First-principles data

crystal  symmetry  system  experimental value  method  electronic heat capacity coefficient γ [mJ/(mol K²)]
Heusler AlCo2Ti  Fm-3m, no. 225  (110) slab, 8.1 Å thick film  -  PBEsol+DMFT  9.544
Hf2Ru  P4/mmm, no. 123  -  -  PBEsol+DMFT  5.454
CoSiZr  Pnma, no. 62  (010) slab, 3.8 Å thick film  -  PBEsol+DMFT  9.237
AlCV2  R-3m, no. 166  lattice fixed to that of Ti2AlC  unstrained AlCV2 (MAX phase, P63/mmc): Sommerfeld coefficient 9.08 mJ/(mol K²) (low-temperature heat capacity)  PBEsol+DMFT  9.912
PtS6V2  C2/m, no. 12  uniaxially strained by +2% along [010]  -  PBEsol+DMFT  5.049
Co2CuTi3  P4/mmm, no. 123  under biaxial strain of -1.5% in the (001) plane  -  PBEsol+DMFT  25.446
O3RuSr  P63mc, no. 186  pressurized to 10 GPa  O3RuSr (Pnma): Sommerfeld coefficient 30 mJ/(mol K²) (from 1 to 7 K, by relaxation calorimetry, on a polycrystal)  PBEsol+DMFT  19.495
211 MAX phase AlCTi2  -  -  Sommerfeld coefficient 4.6 mJ/(mol K²) (MAX phase, low-temperature heat capacity)  PBEsol+DMFT  3.384
AgAl4Ni3  R3m, no. 160  -  -  PBEsol+DMFT  34.520
AuNi2Sn2  P3m1, no. 156  pressurized to 9 GPa  -  PBEsol+DMFT  5.095
MgTiZnGa  Pmmm  -  -  PBEsol+DMFT  5.480
AlCo3  Pm-3m  +1.5% biaxial strain in the (001) plane  -  PBEsol+DMFT  41.40